Task: estimate the GGA-PBEsol result for GaB₃P₄ (space group Cm, no. 8).
Answer: isotropically averaged linear thermal expansion coefficient (TEC) at 300 K 3.145 ppm/K, Grüneisen γ(300 K) 0.609, C_p(300 K) 137.92 J/(mol K) and entropy at 298.15 K 116.40 J/(mol K)

Task: estimate the PET-OMAD-S (machine-learned potential) result for Ti4IrRh3Sb4 (space group P-43m).
Answer: isotropically averaged linear thermal expansion coefficient (TEC) at 300 K 7.386 ppm/K, Grüneisen γ(300 K) 1.498, C_p(300 K) 282.7 J/(mol K) and entropy at 298.15 K 379.7 J/(mol K)

Task: estimate the PET-OMAD-S (machine-learned potential) result for hexagonal diamond Si (space group P63/mmc).
Answer: isotropically averaged linear thermal expansion coefficient (TEC) at 300 K 2.979 ppm/K, Grüneisen γ(300 K) 0.472, C_p(300 K) 20.14 J/(mol K) and entropy at 298.15 K 20.59 J/(mol K)
Measurements on Si (Fd-3m) find a Grüneisen parameter of 0.44 (single crystal, 300 K), a heat capacity of 20 J/(mol K) (300 K) and a standard entropy of 18.83 J/(mol K) (298.15 K). Measurements on Si (diamond structure, Fd-3m) find a linear thermal expansion coefficient of 2.6 10⁻⁶/K (298 K).

Q: What does r2SCAN meta-GGA give for ScAl3B8 (space group P6/mmm)?
A: The isotropically averaged linear thermal expansion coefficient (TEC) at 300 K is 9.058 ppm/K, the Grüneisen γ(300 K) is 1.768, the C_p(300 K) is 192.5 J/(mol K) and the entropy at 298.15 K is 142.3 J/(mol K).

Q: What does GGA-PBEsol give for CaMg₅N₂Bi₂ (space group I4/mmm, no. 139)?
A: The isotropically averaged linear thermal expansion coefficient (TEC) at 300 K is 14.52 ppm/K, the Grüneisen γ(300 K) is 1.573, the C_p(300 K) is 226.1 J/(mol K) and the entropy at 298.15 K is 277.6 J/(mol K).

Q: What does PET-OMAD-S (machine-learned potential) give for BaSrSi4 (space group C2221)?
A: The isotropically averaged linear thermal expansion coefficient (TEC) at 300 K is 10.10 ppm/K, the Grüneisen γ(300 K) is 1.062, the C_p(300 K) is 137.46 J/(mol K) and the entropy at 298.15 K is 186.06 J/(mol K).

Q: What does PET-OMAD-S (machine-learned potential) give for SrMg₃Ge₂ (space group Pn3̄m, no. 224)?
A: The isotropically averaged linear thermal expansion coefficient (TEC) at 300 K is 16.51 ppm/K, the Grüneisen γ(300 K) is 1.279, the C_p(300 K) is 145.86 J/(mol K) and the entropy at 298.15 K is 221.04 J/(mol K).

Q: What does GGA-PBEsol give for CdSiP2 (space group I-42d)?
A: The isotropically averaged linear thermal expansion coefficient (TEC) at 300 K is 4.122 ppm/K, the Grüneisen γ(300 K) is 0.606, the C_p(300 K) is 85.48 J/(mol K) and the entropy at 298.15 K is 107.68 J/(mol K).
Experiment gives it a linear thermal expansion coefficient of 11 10⁻⁶/K (along a, 300 to 570 K) and a standard entropy of 122.2 J/(mol K).

Task: estimate the GGA-PBEsol result for SiGeC₂ (space group P4̄m2, no. 115).
Answer: isotropically averaged linear thermal expansion coefficient (TEC) at 300 K 2.885 ppm/K, Grüneisen γ(300 K) 0.782, C_p(300 K) 60.44 J/(mol K) and entropy at 298.15 K 45.76 J/(mol K)

Q: What does r2SCAN meta-GGA give for AlB2-type TiB₂?
A: The isotropically averaged linear thermal expansion coefficient (TEC) at 300 K is 4.810 ppm/K, the Grüneisen γ(300 K) is 1.312, the C_p(300 K) is 43.92 J/(mol K) and the entropy at 298.15 K is 27.588 J/(mol K).
Measurements on TiB2 (P6/mmm) find a linear thermal expansion coefficient of 7.8 10⁻⁶/K (mean coefficient), a heat capacity of 44.15 J/(mol K) (298.15 K) and a standard entropy of 28.49 J/(mol K) (AlB2 type, 298 K).

Q: What does DFT-LDA give for rock-salt ScS (space group Fm3̄m, no. 225)?
A: The isotropically averaged linear thermal expansion coefficient (TEC) at 300 K is 11.41 ppm/K, the Grüneisen γ(300 K) is 1.822, the C_p(300 K) is 45.80 J/(mol K) and the entropy at 298.15 K is 50.48 J/(mol K).

Q: What does GGA-PBEsol give for Co₂Si₃Ge (space group Pn3̄m, no. 224)?
A: The isotropically averaged linear thermal expansion coefficient (TEC) at 300 K is 9.436 ppm/K, the Grüneisen γ(300 K) is 1.838, the C_p(300 K) is 134.10 J/(mol K) and the entropy at 298.15 K is 138.84 J/(mol K).

Task: estimate the r2SCAN meta-GGA result for MnFe₃ (space group Pm3̄m, no. 221) (remark: doubtful).
Answer: isotropically averaged linear thermal expansion coefficient (TEC) at 300 K 9.407 ppm/K, Grüneisen γ(300 K) 2.252, C_p(300 K) 97.64 J/(mol K) and entropy at 298.15 K 109.40 J/(mol K)

Q: What does GGA-PBEsol give for thortveitite-type Cd₂V₂O₇?
A: The isotropically averaged linear thermal expansion coefficient (TEC) at 300 K is 3.325 ppm/K, the Grüneisen γ(300 K) is 0.400, the C_p(300 K) is 210.5 J/(mol K) and the entropy at 298.15 K is 256.5 J/(mol K).
Measurements on it find a heat capacity of 223 J/(mol K) (320 K, differential scanning calorimetry).

Task: estimate the r2SCAN meta-GGA result for Ca₂MgNBi (space group P4/mmm, no. 123).
Answer: isotropically averaged linear thermal expansion coefficient (TEC) at 300 K 13.33 ppm/K, Grüneisen γ(300 K) 1.473, C_p(300 K) 114.50 J/(mol K) and entropy at 298.15 K 150.00 J/(mol K)

Task: estimate the PET-OMAD-S (machine-learned potential) result for NiRh₃Si₈ (space group Pm3̄m, no. 221).
Answer: isotropically averaged linear thermal expansion coefficient (TEC) at 300 K 9.655 ppm/K, Grüneisen γ(300 K) 1.862, C_p(300 K) 264.5 J/(mol K) and entropy at 298.15 K 279.7 J/(mol K)